Calculations on a random solid solution of Sr4Ir0.75Pd0.25O6 (R-3c, #167) with HSE yield a calculated band gap of 1.49 eV.
With r2SCANh, we obtain for linnaeite (Co3S4) a calculated band gap of 1.47 eV.
Calculations on CsSrVF6 (Imma, #74) with HSE yield a calculated band gap of 3.84 eV.
With HSE, we obtain for Ta3MoSeS7 (R3m, #160) a calculated band gap of 0.00 eV.
With r²SCAN, we obtain for HfTi2Al (Cmcm) a calculated band gap of 0.00 eV.
Calculations on Na2CaFeO4 (I-4, #82) with HSE yield a calculated band gap of 3.14 eV.
With HSE, we obtain for rhombohedral GeSe a calculated band gap of 0.62 eV. Experimentally, GeSe (orthorhombic, Pnma) has a band gap of 1.16 eV.
Calculations on NaScSiO4 (Pnma, #62) with HSE yield a calculated band gap of 6.37 eV.
Calculations on CsLaW2O8 (C2/c, #15) with r²SCAN yield a calculated band gap of 4.21 eV.
Calculations on Ba2Si (Pnma) with GW (G₀W₀@HSE06) yield a calculated band gap of 0.42 eV.
Calculations on LaMg2Si2 (P4/mmm) with r²SCAN yield a calculated band gap of 0.00 eV.
With HSE, we obtain for GaAlF6 (R-3, #148) a calculated band gap of 8.93 eV.
Calculations on La2Mo3O12 (C2/c, #15) with HSE yield a calculated band gap of 5.10 eV. In experiments on it, the band gap is 3.6 eV (crystalline La2Mo3O12 with isolated MoO4 tetrahedra, powder, diffuse reflectance).
Calculations on SnSSe (Pm, #6) with r2SCAN+D3(BJ) yield a calculated band gap of 0.86 eV. Measurements on SnSSe (alloy, P-3m1) find a band gap of 1.59 eV (nanostructure, diffuse reflectance).
With r2SCAN+rVV10, we obtain for In3Ta2O6 (P63/mcm, #193) a calculated band gap of 0.00 eV.
With an optimally tuned hybrid with spin-orbit coupling, we obtain for Ag3AsSe4 (Pmn21, #31) a calculated band gap of 0.99 eV.
With HSE, we obtain for SnF2 (P-3m1, #164) a calculated band gap of 4.02 eV.
With HSE, we obtain for LiMn(CO3)(SO4) (P21, #4) a calculated band gap of 3.43 eV.
Calculations on C6H5O4N3 (P21/c, #14) with HSE yield a calculated band gap of 2.71 eV.
With HSE, we obtain for Pd20AgAu3 (I4/mmm) (+1.6% uniaxial strain along [110]) a calculated band gap of 0.00 eV.
Calculations on TlNO3-III (Pnma, #62) with HSE yield a calculated band gap of 4.55 eV.
Calculations on SiSe2 (P21/c, #14) with GW (G₀W₀@r2SCAN) yield a calculated band gap of 3.84 eV. As measured, SiSe2 (phase not stated) has a band gap of 2.4 eV.
Calculations on NbMoAs2 (Imm2, #44) (1:1 superlattice) with HSE yield a calculated band gap of 0.00 eV.
With WC, we obtain for L12 Pd3Pb a calculated band gap of 0.00 eV.